* LuZrNi4 [No. 216]: r2SCAN formation energy per atom -0.42 eV/atom
* Na2MoO4 [No. 15]: r2SCAN formation energy per atom -2.21 eV/atom [experiment: Na2MoO4 (Fd-3m): formation enthalpy = -1466 kJ/mol (powder, 298.15 K, solution calorimetry in NaOH solution)]
* FeRhO3 [R-3]: r²SCAN+rVV10 formation energy per atom -1.29 eV/atom
* Cd4SnSeTe4 [R3m]: PET-OMAD-S (machine-learned potential) formation energy per atom -0.31 eV/atom
* LiAc3Bi5 [No. 193]: r²SCAN+rVV10 formation energy per atom -0.87 eV/atom
* brownmillerite-type Sr2In2O5: r2SCAN formation energy per atom -2.36 eV/atom
* ZrBe5 [No. 191]: r2SCAN formation energy per atom -0.26 eV/atom
* KNb3O2N4 [C2/c]: r²SCAN+rVV10 formation energy per atom -1.64 eV/atom